DFT results

Mg0.378Zn0.622Te [F-43m], random alloy
functional: r²SCAN+rVV10
mean nearest neighbour distances (Mg–Te): 2.77 Å
mean nearest neighbour distances (Zn–Te): 2.65 Å

HfZr2S2Se2Te2 [Cm, #8]
functional: HSE06+D3(BJ)
density of states within about 0.4 eV of the Fermi level: 0.134 states/eV per atom
energy of mixing from Hf3S2Se2Te2 and Zr3S2Se2Te2 in the C2/m structure: -3.806 meV/atom

CsRb3Sb2F10 [Amm2, #38]
functional: LDA
computed band gap: 4.74 eV

Pd5CuAu6 [Cmmm, #65]
functional: r2SCAN
interband ε2 (3 eV): 9.9
interband ε2 (5 eV): 4.6

CdSiN2 [Pna21, #33]
functional: HSEsol
energy of formation: -0.72 eV/atom

InGa3NP2As [Pmm2, #25]
functional: r2SCAN
lowest optical phonon at the zone centre (negative if imaginary): 79.06 cm⁻¹

β-Al0.25Ga1.75O3/β-Al1.5In0.5O3 on β-Al0.25Ga1.75O3(010)
functional: a dielectric-dependent hybrid + spin-orbit coupling
remark: this method failed a lab check: barrier for holes
hole barrier from the first layer into the second: 0.255 eV

Ca2Cu3Al2 [C2/m, #12]
functional: r2SCAN
colour CIELAB (L*): 80
colour CIELAB (a*): 1
colour CIELAB (b*): 6
colour CIELAB (C*): 7

NdBi2O4Br [P4/mmm, #123], point defect V_Br, defect formation energy minimized over growth conditions
functional: r²SCAN with HSE06 band edges
formation energy with Fermi level at valence band top (charge +1): -1.65 eV
formation energy with Fermi level at valence band top (charge 0): 0.48 eV

glassy Bi0.55Te0.45O1.725
functional: r²SCAN+rVV10
remark: a learned potential made the glass
mean Born charge (Bi): 4.27 e
mean Born charge (O): -2.37 e
mean Born charge (Te): 3.88 e

perovskite SrBiO3, CB electrons
functional: HSE06 + spin-orbit coupling
highest power factor over relaxation time (300 K): 5.9 ×10¹⁰ W/(m K² s)
highest power factor over relaxation time (600 K): 21 ×10¹⁰ W/(m K² s)
highest power factor over relaxation time (900 K): 40 ×10¹⁰ W/(m K² s)

RbTl2TcBr8 [P2/m]
functional: HSE06
computed band gap: 0.39 eV

BaCaAu2Ag2 [P-3m1, #164], P = 2 GPa
functional: HSE06
density of states within about 0.2 eV of the Fermi level: 0.276 states/eV per atom

KEuGe2O6 [C2/c, #15]
functional: r2SCAN
volume: 14.9 Å³/atom
measured: volume = 14.78 Å³/atom (293 K, diffraction)

SrGaBi [Pnma]
functional: r2SCAN
density of states within about 0.4 eV of the Fermi level: 0.172 states/eV per atom

A15 Nb3Sb
functional: r2SCAN
volume: 18.4 Å³/atom
measured: volume = 18.24 Å³/atom (diffraction)

RbZnBe3F9 [P-6c2, #188]
functional: r2SCAN
highest phonon frequency: 993 cm-1
mean phonon frequency: 373 cm-1
Debye temperature of the mean phonon frequency: 716 K
widest phonon gap: 71 cm-1
zero point energy: 69.4 meV/atom
isochoric specific heat at 298 K: 0.745 J/(g K)

tetragonal rubidium hexabromotellurate, mobile holes (h⁺)
functional: r²SCAN + spin-orbit coupling
Seebeck coefficient at 900 K (doping 1e+18 per cm³): 749 μV/K
Seebeck coefficient at 900 K (doping 1e+19 per cm³): 550 μV/K
Seebeck coefficient at 900 K (doping 1e+20 per cm³): 351 μV/K
Seebeck coefficient at 900 K (doping 1e+21 per cm³): 145 μV/K

Mo7Si16PO48 [P1]
functional: r²SCAN+U
remark: the magnetic order is undecided
largest atomic moment: 1.61 μB
magnetisation: 0.01 T
lead of parallel spins over the best other order: -9 meV per magnetic atom

monoclinic lanthanum borate
functional: r2SCAN
volume: 12.9 Å³/atom
measured: volume = 12.86 Å³/atom (diffraction)

Ag2TiI6O18 [R-3, #148]
functional: r2SCAN
energy of formation: -0.61 eV/atom

V5Cu [Cmmm, #65]
functional: vdW-DF-cx
density of states within about 0.2 eV of the Fermi level: 1.230 states/eV per atom

CoAg6Al [P4/mmm]
functional: PBEsol+DMFT
largest lasting moment of a d shell in the paramagnet: 1.771 μB
largest instantaneous moment of a d shell: 1.902 μB

NbRh4Pt4 [I4/mmm]
functional: r2SCAN
states at the Fermi level per eV per atom of its element (Nb 4d): 0.20
states at the Fermi level per eV per atom of its element (Rh 4d): 1.02
states at the Fermi level per eV per atom of its element (Pt 5d): 0.56